## Mg3ZnS4 [P-43m], N substitutional on S
r2SCAN with HSE06 band edges results
E_ZPL (electron capture, initial charge 0): 2.96 eV
E_rel (e⁻ capture at q = 0): 0.78 eV
mean phonon energy Eph for capture of an electron by the 0 charge state: 41 meV
Huang–Rhys factor S (lower bound, electron capture, q = 0): 19.3
classical electron capture barrier for charge state 0: 1.51 eV
emission maximum assuming radiative electron capture by a center of charge 0: 2.18 eV

## Sr(SCN)2 (strontium thiocyanate) [C2/c], (100) face
DD-RSH-CAM, as a correction to r2SCAN results
surface DD-RSH-CAM electron affinity: 1.55 eV
E_vac − E_VBM (DD-RSH-CAM, lowest-energy surface): 8.13 eV

## Hf4BiSbAs2 [P-6m2]
r2SCAN results
average Bader charge of Hf: 1.57 e
average Bader charge of Bi: -1.24 e
average Bader charge of Sb: -1.35 e
average Bader charge of As: -1.85 e

## marcasite-type osmium diphosphide
MS2 results
unit-cell parameter a: 5.088 Å
unit cell dimension b: 5.896 Å
c lattice constant: 2.914 Å
expt.: a = 5.084, b = 5.874, c = 2.904 Å (120 K, diffraction, on the paper's own axes)

## InGa4AlSb6 [P3m1]
LDA results
volume: 28.9 Å^3/atom

## SrAl4S7 [Pmn21]
r2SCAN results
remark: signs depend on the cell's orientation
r33 (ionic): 2.64 pm/V
r23 (ionic): 2.30 pm/V
r13 (ionic): 1.38 pm/V
r51 (ionic): 0.76 pm/V
r42 (ionic): 0.04 pm/V

## CoPd2O6 [P-31m]
HSE06 results
computed Eg: 2.52 eV

## Mg3Pd4Al2 [P-3m1]
r2SCAN-L results
volume: 15.5 Å^3/atom

## KCu3O2 [P-3m1], lattice fixed to that of RbCu3O2
r2SCAN results
computed Eg: 1.51 eV

## Li2HfI6 [P-31m]
HSE06+D3 results
softest optical mode frequency at q = 0 (negative if unstable): 47.01 cm^-1

## Ga6P5Sb [Cm]
PBEsol results
volume: 21.4 Å^3/atom

## TlAgTe(100) surface [Pnma], Te-terminated, with Ag beneath
r2SCAN+rVV10 results
direction-averaged surface stress (tensile positive): 0.6 N/m

## Cu2PO4 [P-1]
r2SCAN results
total magnetic moment per atom: 0.01 μ_B/atom

## SrTiO3 (strontium titanium oxide) [P4mm], neutral O vacancy defect, Wyckoff position 1b (0.5, 0.5, 0.02), in the O-rich limit
r2SCAN results
defect formation energy: 5.03 eV

## InGaB2N4 [I-42m]
PBEsol results
static dielectric constant κ: 13.7

## BiScO4 [P-421m]
r2SCAN results
ΔEf: -2.12 eV atom⁻¹

## C17H14O3 [Cmc21]
r2SCAN+rVV10 results
effective electron mass in the a direction: 3.2 m_0
effective electron mass in the c direction: 6.0 m_0
electron effective mass along [010]: 6.7 m_0

## CuInW2O8 [C2/c], Sn substitutional on In, Δμ at the growth limit of lowest defect ΔHf
r2SCAN with HSE06 band edges results
remark: further charges may be stable
formation energy (charge +1, Fermi level at VBM): 0.28 eV
formation energy (charge -1, Fermi level at VBM): 2.63 eV

## SnSiS3 [P21/c], 119Sn Mössbauer spectrum
r2SCAN+rVV10 results
Sn isomer shift δ (vs. CaSnO3 or SnO2): 3.67 mm/s
nuclear quadrupole splitting of Sn: 1.14 mm/s
electric field gradient Vzz at Sn: -13.8 ×10²¹ V/m²
EFG asymmetry parameter η at the Sn site: 0.06

## Zr3Co6Si5 [Pmmn]
r2SCAN results
worst-axis resistivity scaling figure of merit ρ0 × λ: 143 ×10⁻¹⁶ Ω m²
spin polarization of the current: 14 %

## C4H10CuIN2 [C2/m]
r2SCAN+rVV10 results
energy above the hull (EAH): 132 meV atom⁻¹
cohesive energy: 4.02 eV atom⁻¹
mass density: 2.64 g/cc
formation enthalpy with spin-orbit coupling: -0.167 eV atom⁻¹

## Cu3MnS4 [P-43m]
r2SCAN shifted to the HSE06 gap results
direct absorption coefficient at 589 nm: 27 per μm
photovoltaic efficiency limit of a 0.5 μm film from direct optical transitions: 22.4 %

## La2YInN [P4/mmm]
r2SCAN+rVV10 results
electric field gradient Vzz at La: -22.6 ×10²¹ V/m²
EFG asymmetry parameter η at the La site: 0.09
size of the La NMR quadrupolar coupling CQ: 113 MHz
highest La NQR frequency: 24.1 MHz
electric field gradient Vzz at Y: -18.4 ×10²¹ V/m²
EFG asymmetry parameter η at the Y site: 0.00

## AlRuPdIn [F-43m]
r2SCAN results
softest optical mode frequency at q = 0 (negative if unstable): 156.8 cm^-1